We ran HSE06 on C6H28As4N2O20Zn4 (space group P-1, no. 2) and found that its calculated E_gap is 5.35 eV.

When Ca2BiHfO6 (space group R3, no. 146) is calculated with r²SCAN, the average phonon frequency is 291 cm⁻¹, the first-moment Debye temperature is 558 K, the maximum phonon gap is 51 cm⁻¹, the zero-point energy correction is 54.1 meV per atom and the specific isochoric heat capacity cv at T = 298 K is 0.368 J g⁻¹ K⁻¹.

We ran HSE06 on Y3Ag3SnS8 (space group R-3m, no. 166) and found that its calculated smallest valence-to-conduction band separation at the same k-point is 1.46 eV, its calculated Eg^SOC is 1.05 eV and its calculated lowest direct bandgap including spin-orbit interaction is 1.44 eV.

We ran r²SCAN on TiRh6In5 (space group Cmmm, no. 65) and found that its ρλ along the worst axis is 35.0 ×10⁻¹⁶ Ω m².

When CePd2Ga (space group Pnma, no. 62) is calculated with r²SCAN, the largest sphere-integrated spin magnetic moment is 0.93 μB and the energy difference E_non-AM − EAM between the most stable non-altermagnetic and altermagnetic orders is -6.2 meV per magnetic atom.

We ran r2SCAN+SOC on holes in chalcopyrite CuAlSe2 and found that its thermopower at 900 K for a doping level of 1e+18 cm⁻³ is 763 μV K⁻¹, its thermopower at 900 K for a doping level of 1e+19 cm⁻³ is 566 μV K⁻¹, its thermopower at 900 K for a doping level of 1e+20 cm⁻³ is 371 μV K⁻¹ and its thermopower at 900 K for a doping level of 1e+21 cm⁻³ is 196 μV K⁻¹.

When Cs3LaPm2Te6 (space group C2/m) is calculated with r2SCAN+rVV10 shifted to the HSE06 gap (remark: 4f levels left out), the calculated energy difference ΔE (absorption onset minus band gap) is 0.65 eV, the E_onset (direct absorption, α = 10/μm) is 2.75 eV, the direct optical absorption coefficient α at λ = 589 nm is 0.00 per μm and the ideal solar cell efficiency for a 0.5 μm thick absorber with direct absorption only is 7.2 %.

When Ca on the Hf site in CaHfS3 (space group Pnma, no. 62) is calculated with r2SCAN with HSE06 band edges (remark: further charges may be stable), the free-to-bound emission linewidth at 300 K (electron capture in charge state -1) is 0.47 eV.

When Ba4BiTe2 (space group I41/amd, no. 141) is calculated with r2SCAN+rVV10, the barium site moment is 0.05 μB and the bismuth site moment is -0.03 μB.

When Rb2AgAlH6 (space group I4/mmm, no. 139) is calculated with HSE06, the calculated smallest valence-to-conduction band separation at the same k-point is 3.10 eV and the calculated Eg^SOC is 2.10 eV.

When the InGaO2 (110) surface (space group Ima2, no. 46) is calculated with r²SCAN, the specific surface energy is 0.50 J/m2.

We ran vdW-DF2 on YZrCu2Ga2 (space group P-6m2, no. 187) (remark: doubtful: it includes the strain energy of another functional's geometry) and found that its E_f is -0.36 eV/atom.

We ran HSE06 on a Dy atom occupying a Pt lattice site in ZnPtF6 (space group R-3, no. 148) (remark: further charges may be stable; 4f levels left out) and found that its (1-/0) charge transition level above the VBM is 0.68 eV and its (1-/0) charge transition level below the CBM is 3.69 eV.

We ran HSEsol on Cu2HfP2 (space group P-3m1) and found that its DOS within ~0.4 eV of EF is 0.092 states/eV per atom.

When a (110) slab of MgNbCo2 (~9 Å thick, outermost Co replaced by Ir) is calculated with HSE06, the DOS within ~0.2 eV of EF is 0.278 states/eV per atom.

When interstitial Cu in w-BN (space group P63mc) is calculated with r2SCAN with HSE06 band edges, the zero-phonon line for hole capture in charge state 0 is 4.81 eV, the lattice relaxation energy for hole capture by the 0 charge state is 0.41 eV, the average vibrational quantum for hole capture by a center of charge 0 is 131 meV, the lower bound to the Huang-Rhys S factor for hole capture at a centre in charge state 0 is 3.1, the classical NMP hole-capture barrier (initial charge state 0) is 11.89 eV and the free-to-bound emission peak (radiative hole capture, initial q = 0) is 4.41 eV.

When Mg2Co2Ga (space group P4/mbm, no. 127) is calculated with r²SCAN, the modulus of the cobalt nuclear quadrupole coupling e²Qq/h is 54.9 MHz, the highest pure quadrupole resonance frequency of cobalt is 11.7 MHz, the Vzz at the Ga nucleus is 11.7 ×10²¹ V/m², the EFG asymmetry parameter η at the Ga site is 0.00, the modulus of the gallium nuclear quadrupole coupling e²Qq/h is 48.6 MHz and the highest pure quadrupole resonance frequency of gallium is 24.3 MHz.

When K2LiAlH6 (space group R-3m, no. 166) is calculated with r²SCAN, the electron effective mass for density of states calculations is 0.46 m0, the effective DOS Nc (T = 300 K) is 7.8e+18 per cm³, the E_CB2 − E_CB1 is 0.96 eV, the valence-band hole effective mass is 0.81 m0, the hole DOS mass mdh is 1.9 m0 and the valence band effective density of states Nv at 300 K is 6.6e+19 per cm³.

When C9H10AgNO2 (space group P21) is calculated with r2SCAN+rVV10, the mean Bader basin volume V_Bader of Ag is 24.0 Å^3, the mean Bader basin volume V_Bader of C is 9.5 Å^3, the mean Bader basin volume V_Bader of O is 16.1 Å^3, the mean Bader basin volume V_Bader of N is 12.2 Å^3 and the mean Bader basin volume V_Bader of H is 5.6 Å^3.

We ran r²SCAN on Ag3SnGe4P6 (space group Fmm2, no. 42) and found that its modulus of rigidity (G) is 39 GPa and its Young's modulus is 98 GPa.

We ran r²SCAN on VRhGe (space group P4/nmm) and found that its largest sphere-integrated spin magnetic moment is 1.18 μB.

When Ba2ScRhO6 (space group Fm-3m, no. 225) is calculated with r²SCAN, the Curie temperature is 259 K, the magnetic transition temperature (MFA) is 336 K, the Curie–Weiss temperature is 336 K and the bandwidth of spin-wave excitations is 126 meV.

When MoSb2O8 (space group P21, no. 4) is calculated with r2SCANh, the calculated E_gap is 2.56 eV.

When Ca vacancy in CaMgP2O7 (space group P-1) (in the growth that favours it most) is calculated with r2SCAN with HSE06 band edges, the formation energy (charge +2, Fermi level at VBM) is 3.47 eV, the formation energy (charge -1, Fermi level at VBM) is 4.55 eV and the formation energy (charge -2, Fermi level at VBM) is 6.93 eV.

We ran PBEsol on Hf2Ti2Al3 (space group P6/mmm, no. 191) and found that its DOS within ~0.4 eV of EF is 0.599 states/eV per atom, its Voigt–Reuss–Hill shear modulus is 92.45 GPa, its aggregate Young's modulus Y (VRH) is 221.6 GPa, its C11 is 246.1 GPa, its C12 is 52.60 GPa and its C13 is 67.46 GPa.

When CaAl4S7 (space group Pmn21, no. 31) is calculated with r²SCAN, the elastic modulus c44 is 12.8 GPa, the elastic modulus c55 is 15.1 GPa and the elastic modulus c66 is 17.3 GPa.

We ran r²SCAN on IrPdZnIn (space group Pmmm, no. 47) and found that its unscreened Drude plasma frequency ħω_p is 5.25 eV, its minimum unscreened ħω_p over polarizations is 4.51 eV, its energy of the lowest-lying plasmon is 13.20 eV, its Q_LSP (−ε′/ε″) at 633 nm is 0.18, its fraction of incident sunlight absorbed by an opaque specimen is 41 % and its VLT (10 nm film) is 27 %.

When YMn2GeN (space group Cmcm, no. 63) is calculated with r²SCAN (remark: metallic, and in good metals electrons carry most of the heat), the ratio of bulk modulus to shear modulus is 1.56, the longitudinal elastic wave velocity (vl) is 5.48 km s⁻¹, the transverse sound velocity is 3.22 km s⁻¹, the Debye sound velocity vD is 3.57 km s⁻¹, the ΘD is 431 K and the minimum lattice contribution to the thermal conductivity is 1.1 W/m-K.

We ran MS-B86bl on a neutral W vacancy (next to 2 Mo, 4 Ta and 2 W) in Ta2W3Mo2 (space group C2/m) (28-atom cell) and found that its DOS within ~0.4 eV of EF is 0.590 states/eV per atom.

We ran r2SCAN+U on BiMn2O2(PO4) (space group Pnma, no. 62) and found that its ratio of bulk modulus to shear modulus is 2.51, its longitudinal elastic wave velocity (vl) is 5.05 km s⁻¹, its transverse sound velocity is 2.58 km s⁻¹, its Debye sound velocity vD is 2.89 km s⁻¹, its ΘD is 363 K and its minimum lattice contribution to the thermal conductivity is 1.0 W/m-K.

We ran PBEsol on wurtzite CdSe (space group P63mc, no. 186) (-0.5% (10-10) biaxial strain) and found that its lowest zone-center optical phonon frequency (negative if imaginary) is 28.38 cm⁻¹, its lattice thermal conductivity (κxx + κyy + κzz)/3 at 300 K is 7.059 W/m-K, its lattice contribution to the thermal conductivity normal to the c axis at 300 K is 6.818 W/m-K, its lattice thermal conductivity parallel to c (300 K) is 7.540 W/m-K and its orientation-averaged phonon thermal conductivity at 300 K for isotopically pure material is 7.244 W/m-K. As measured, unstrained CdSe (P63mc) has a thermal conductivity of 9 W/(m K) (295 K). As measured, unstrained CdSe (hexagonal, P63mc) has a thermal conductivity of 6.9 W/(m K) (single crystal, along c). As measured, unstrained CdSe (hexagonal, point group 6mm, P63mc) has a thermal conductivity of 6.2 W/(m K) (single crystal, in the basal plane, 293 K).

When the (0001) surface of MoTeSe (space group P-3m1) is calculated with r2SCAN+rVV10, the specific surface energy is 0.19 J/m2.